We ran r2SCAN+rVV10 on hexagonal cadmium telluride (CdTe) [No. 181] and found that its basal-plane hole effective mass is 0.32 m_0 and its m*h,∥c is 0.40 m_0. In experiments on CdTe (F-43m), the hole mass is 0.72 mₑ (of the heavy hole). In experiments on CdTe (zincblende, F-43m), the hole mass is 0.63 m_e (300 K). We ran r2SCAN+rVV10 on CsHoSiS4 [P212121] and found that its effective mass of holes in the b direction is 1.0 m_0 and its m*h,a is 2.9 m_0. When monoclinic Sr2PaNpO8 [No. 10] is calculated with r2SCAN, the hole effective mass perpendicular to the bc plane is 1.7 m_0, the effective mass of holes in the b direction is 5.8 m_0 and the m*h,∥c is 6.1 m_0. When monoclinic C12H8FeN4S2 [No. 15] is calculated with r2SCAN+rVV10, the m*h,∥c is 1.1 m_0 and the effective mass of holes in the b direction is 8.5 m_0. When hexagonal yttrium oxysulfide (Y2O2S) [No. 194] is calculated with r2SCAN, the basal-plane hole effective mass is 0.94 m_0 and the m*h,∥c is 6.1 m_0. We ran r2SCAN on K2Ti2O5 [C2/m] and found that its hole effective mass at 22° from the c* axis is 2.8 m_0, its hole mass mh at 5 degrees from [10−1] is 3.8 m_0 and its effective mass of holes in the b direction is 4.7 m_0. When monoclinic palladium sulfate (PdSO4) [No. 9] is calculated with r2SCAN+rVV10, the m*h,a is 8.7 m_0 and the effective mass of holes in the b direction is 8.8 m_0. When tetragonal RaWO4 [No. 88] is calculated with r2SCAN, the basal-plane hole effective mass is 4.0 m_0 and the m*h,∥c is 11 m_0. When LaMnInS3 [P21/m] is calculated with r2SCAN+rVV10, the hole mass mh at 4 degrees from [10−1] is 1.0 m_0, the hole mass mh at 19 degrees from [101] is 2.0 m_0 and the effective mass of holes in the b direction is 3.5 m_0. When triclinic C7H7IN2O3 [No. 2] is calculated with r2SCAN+rVV10, the hole mass mh at 4 degrees from [101] is 1.5 m_0, the hole effective mass at 23° from the normal to the ac plane is 11 m_0 and the hole mass mh at 12 degrees from [1−1−1] is 18 m_0. When orthorhombic NaCeP2O7 [No. 62] is calculated with r2SCAN+U, the effective mass of holes in the b direction is 37 m_0. When C2H6AlCl3Se [Pbcm] is calculated with r2SCAN+rVV10, the effective mass of holes in the b direction is 1.1 m_0, the m*h,∥c is 7.9 m_0 and the m*h,a is 8.7 m_0. We ran r2SCAN+rVV10 on triclinic C12H26Cl4N2O2Pt [No. 2] and found that its m*h,a is 2.0 m_0. When monoclinic platinum(IV) sulfate (Pt(SO4)2) [No. 14] is calculated with r2SCAN+rVV10, the effective mass of holes in the b direction is 5.0 m_0, the m*h,∥c is 5.3 m_0 and the hole effective mass perpendicular to the bc plane is 35 m_0. When orthorhombic Cs2PdBr2F2 [No. 25] is calculated with r2SCAN+rVV10, the m*h,a is 2.1 m_0 and the effective mass of holes in the b direction is 12 m_0. When trigonal Rb3Eu(PO4)2 [No. 164] is calculated with r2SCAN, the basal-plane hole effective mass is 5.0 m_0 and the m*h,∥c is 6.8 m_0.